Calculated properties

Calculations on (ClO2)RuF6 [P2/c] with r²SCAN+rVV10 yield a nearest-neighbour bond length d(Cl–O) of 1.41 angstrom and a nearest-neighbour bond length d(Ru–F) of 1.84 angstrom. With r²SCAN, we obtain for the 193Ir Mössbauer spectrum of Ga<sub>4</sub>Ir<sub>2</sub>LaRh [R-3m] an isomer shift at Ir nuclei with respect to a metallic Ir absorber of -0.29 mm/s. Calculations on ZnIn2Te2S2 [P1] with r²SCAN+rVV10 and r²SCAN (remark: signs depend on the cell's orientation) yield an e<sub>31</sub> of -0.03 C/m², an e<sub>32</sub> of 0.02 C/m², an e<sub>33</sub> of 0.00 C/m², an e<sub>34</sub> of -0.01 C/m², an e<sub>35</sub> of 0.07 C/m² and an e<sub>36</sub> of 0.22 C/m². Calculations on BaGe<sub>4</sub>O<sub>9</sub>(10-10) [P321] (top layer O, then GeO, from the bulk band edges) with r²SCAN yield a valence band maximum below the vacuum level of 8.42 eV. Calculations on AlBiTe [Pnma] (gap: HSE06, wavelength: 589, thickness: 500) with r²SCAN+rVV10 with independent particles and HSE06's gap yield a polarization anisotropy of the absorption onset of 0.34 eV, a linear absorption coefficient at a wavelength of 589 nm of 13.82 per μm, a photovoltaic efficiency limit for an absorber thickness of 500 nm of 28.0 % and an ion-clamped dielectric constant within the independent-particle approximation (IPA) of 11.70. With PBEsol, we obtain for LaSF [R-3m] a calculated energy gap of 2.81 eV. As measured, LaSF (P4/nmm) has an optical gap of 2.8 eV (at an unstated temperature). Calculations on L12 Pt<sub>3</sub>V with r²SCAN yield an unscreened plasma frequency of 4.63 eV, a Fermi velocity v<sub>F</sub> (rms) of 3.62 ×10⁵ m/s, an electrical resistivity times electron MFP of 9.40 ×10⁻¹⁶ Ω m² and a spin polarization of the current of 47 %. Calculations on Mg<sub>6</sub>Sc<sub>2</sub>Zr [P6/mmm] with r²SCAN yield an unscreened free-carrier plasma energy ħω_p of 4.19 eV, a lowest of the three principal unscreened plasma energies of 3.41 eV, a position of the lowest plasmon resonance of 3.20 eV, a transparency window width above the plasmon energy of 0.00 eV, a plasmonic figure of merit −ε′/ε″ at 633 nm of 0.67 and a solar absorptance of an opaque sample of 35 %. Calculations on HgK<sub>6</sub>Se<sub>4</sub> [P6<sub>3</sub>mc] with r²SCAN+rVV10 yield a bulk-to-shear modulus ratio of 2.36, a longitudinal sound velocity of 3.11 km/s, a v<sub>t</sub> of 1.62 km/s, an average speed of sound of 1.81 km/s, a T<sub>Debye</sub> of 168 K and a minimum lattice thermal conductivity κ<sub>min</sub> of 0.34 W/mK. With r²SCAN, we obtain for NiPtScZn [I-4m2] a Bader volume averaged over Sc sites of 9.6 Å^3, a Bader volume averaged over Ni sites of 14.1 Å^3, a Bader volume averaged over Pt sites of 22.0 Å^3 and a Bader volume averaged over Zn sites of 12.8 Å^3. With r²SCAN, we obtain for Mg<sub>2</sub>Pt<sub>2</sub>Sr [I4/mmm] an unscreened plasma frequency of 5.21 eV, a Fermi velocity v<sub>F</sub> (rms) of 8.16 ×10⁵ m/s, an electrical resistivity times electron MFP of 15.5 ×10⁻¹⁶ Ω m², a minimum plasma energy ħω_p of 4.20 eV, a maximum Drude plasma frequency of 6.80 eV and a best-axis ρλ of 9.49 ×10⁻¹⁶ Ω m². With r²SCAN, we obtain for As<sub>4</sub>B<sub>2</sub>GeO<sub>13</sub>Si(1-10) [P1] a surface energy σ of 0.29 J/m². Calculations on Cd<sub>2</sub>PbTe<sub>3</sub> [C2/c] with r²SCAN-L yield an average DOS within approximately ±0.4 eV of the Fermi level of 0.162 states/eV per atom. With r²SCAN, we obtain for HfTa<sub>3</sub>V<sub>8</sub> [P3m1] an average net Bader charge per Hf atom of 1.12 e, an average net Bader charge per Ta atom of 0.11 e and an average net Bader charge per V atom of -0.18 e. With r²SCAN, we obtain for the (10-12) surface of MnIr3Ga2 [P-3m1] a surface energy σ of 1.88 J/m². Calculations on Li on Zn's site in Ba2ZnBi2 [Ibam] with r²SCAN+rVV10 with HSE06 band edges yield a (1-/0) thermodynamic transition level above the valence band edge of 0.01 eV and a (1-/0) thermodynamic transition level below the conduction band edge of 0.54 eV.